Computed values

Calculations on Sr2Zn2Ge (C2/m, No. 12) with r2SCAN yield a perceptual lightness L* of 74, a CIELAB red-green coordinate a* of -2, a CIE 1976 b* coordinate of 5 and a C* (CIELAB color) of 5.
With r2SCAN, we obtain for Mg replacing Ge or Si at the interface between Si0.75Ge0.25 and the Si(110) substrate (1.19×10¹⁴ per cm²) (remark: another sort of site lies lower; the alloy is an ordered stand-in) a ΔE (substituting for Si in bulk Si0.75Ge0.25, relative to the main interface site) of -0.04 eV.
Calculations on NbVO4 (C2/m) with r2SCAN+U yield an average frequency weighted by the Nb partial VDOS of 267 cm⁻¹, an average frequency weighted by the V partial VDOS of 294 cm⁻¹ and an average frequency weighted by the O partial VDOS of 437 cm⁻¹.
With PBEsol+D3, we obtain for CsNa2As (Fm-3m) an average volume per atom of 28 Å³ per atom.
With r2SCAN, we obtain for AgInSnS4 (Imma) (at 600 K) a κL,a of 1.2 W/mK, a b-axis lattice thermal conductivity of 1.0 W/mK and a κL,c of 1.2 W/mK.
Calculations on Pb2Mn3O8 (C2/m) with r2SCAN+U+rVV10 yield a CB effective mass mn* within the layers of 1.2 m_0, an n-type DOS effective mass of 2.6 m_0, a Nc at 300 K of 1.1e+20 cm^-3, a separation between the lowest conduction band and the next one of the same spin of 0.18 eV, an absolute energy difference between the majority- and minority-spin conduction band edges of 0.73 eV and a hole effective mass mh* of 2.0 m_0.
Calculations on CsCu2BiCl6 (R-3) (-2% uniaxial strain along [0001]) with SevenNet-0 (machine-learned potential) yield an average volume per atom of 34 Å³ per atom.
Calculations on La2Pt4CuAl3 (P-4m2, No. 115) with r2SCAN yield a La 5d partial density of states at the Fermi level per eV per La atom of 0.77, a La 4f partial density of states at the Fermi level per eV per La atom of 0.096, a Pt 5d partial density of states at the Fermi level per eV per Pt atom of 0.42, a Cu 3d partial density of states at the Fermi level per eV per Cu atom of 0.11 and an Al 3p partial density of states at the Fermi level per eV per Al atom of 0.53.
With r2SCAN, we obtain for ScIn2NpO8 (Cmmm) an E_above_hull of 70 meV atom⁻¹, a cohesive energy Ec of 5.50 eV per atom, a ρ_calc of 6.73 g/cm^3 and a formation enthalpy with spin-orbit coupling of -2.543 eV per atom.
Calculations on V3AsTe3 (P63/m, No. 176) with r2SCAN yield a Te 5s PDOS per atom integrated over occupied states of 1.8, an occupied Te 5s band center relative to the valence band maximum of -11.24 eV, a Te 5p PDOS per atom integrated over occupied states of 4.4 and an occupied Te 5p band center relative to the valence band maximum of -2.88 eV.
With r2SCAN+rVV10, we obtain for KGd2CuSe4 (Cmcm) a Gd quadrupolar coupling constant CQ (absolute value) of 42.9 MHz, a highest nuclear quadrupole resonance frequency of gadolinium of 21.6 MHz, a Vzz(Cu) of 2.39 ×10²¹ V/m², an EFG asymmetry parameter η at the Cu site of 0.90, a Cu quadrupolar coupling constant CQ (absolute value) of 12.7 MHz and a highest nuclear quadrupole resonance frequency of copper of 7.16 MHz.
When CdHgC4N4S4 (I-4) is measured, the band gap is 3.27 eV. Calculations on CdHgC4N4S4 (I-4) with LAK yield a theoretical width of the largest electronic gap close to EF of 2.982 eV and a theoretical HOMO-LUMO gap of 2.982 eV.